Formula  Space group  Case  Method  Remark  Result  measured
darapskite (Na3(NO3)(SO4)·H2O)  -  -  r2SCAN+rVV10  -  principal EFG component Vzz at the N site 0.177 ×10²¹ V/m²; η of the EFG at N 0.72; N quadrupolar coupling magnitude 0.088 MHz; highest ν_NQR(N) 0.081 MHz; principal EFG component Vzz at the S site -0.69 ×10²¹ V/m²; η of the EFG at S 0.99  -
triclinic NiAlTe2Br2  P-1, triclinic  -  rev-vdW-DF2  doubtful: the cell and its end members may not have kept one structure  formation energy referenced to the C2/m phases of NiTeBr and AlTeBr 18.21 meV/atom  -
C14H11NO3  P21  -  r2SCAN+rVV10  -  electron effective mass 22.00 m_e  -
SrCa5Pd6  Immm  -  r²SCAN  -  reflectance (λ = 450 nm) 48 %; reflectance (λ = 550 nm) 65 %; reflectance (λ = 633 nm) 72 %; reflectance (λ = 650 nm) 73 %  -
hexagonal CaSrNCl  P-6m2, hexagonal  -  r²SCAN  -  computed VBM–CBM gap 2.57 eV  -
β-Si3N4  -  Vac_N-Hf_Si associate  HSE06  shallow levels aren't counted  highest stable charge state q_max 3 e; most negative stable charge state -3 e  -
orthorhombic VCuS3  Pnma, orthorhombic  -  r²SCAN  -  electron effective mass along b 0.73 m_e; electron effective mass along [001] 7.2 m_e; electron effective mass along the a axis 8.9 m_e  -
monoclinic NpTlBr4  C2/c, monoclinic  -  HSE06  -  computed VBM–CBM gap 2.95 eV  -
zircon-type ScVO4  I41/amd  -  r²SCAN  -  bulk modulus 164 GPa  bulk modulus 178 GPa (zircon, 300 K, high-pressure powder XRD)
tetragonal Zn2MgSSe2  I-4m2, tetragonal  +3% biaxial strain in the (100) plane, other dimensions held  PET-OMAD-S (machine-learned potential)  -  strain energy 16.70 meV/atom; mean biaxial stress (tension positive) 3.736 GPa  -
cubic Au4CaSr3  Im-3m, cubic  -  r²SCAN  -  reflectance (λ = 450 nm) 24 %; reflectance (λ = 550 nm) 42 %; reflectance (λ = 633 nm) 59 %; reflectance (λ = 650 nm) 60 %  -
orthorhombic SnMgN2  -  point defect Al_Sn, in equilibrium with the phases into which the crystal would decompose  r2SCAN with HSE06 band edges  further charges may be stable  energy of defect formation with the Fermi level at the gap centre 1.47 eV  -
rhombohedral Cu2Y2Se  R-3m, rhombohedral  -  r²SCAN  -  density of states at the Fermi energy 0.56 per eV per atom  -
orthorhombic Bi2Sn2Mg  Cmc21, orthorhombic  -  LDA  -  computed VBM–CBM gap 0.00 eV  -
B2 CaO  -  -  r²SCAN  -  me* (DOS) 1.4 m_e; effective density of states in the conduction band at 300 K 4e+19 cm⁻³; splitting between the lowest and second-lowest conduction bands 0.00 eV; valence-band hole effective mass 0.80 m_e; hole DOS effective mass 2.3 m_e; effective density of states in the valence band at 300 K 8.9e+19 cm⁻³  -
Sc2IrO6  P42/mnm  -  r²SCAN  -  maximum magnetic moment on an individual atom 1.10 Bohr magnetons; magnetic polarization J 0.00 T; energy by which FM order is favored over the best competing order -67 meV per magnetic atom  -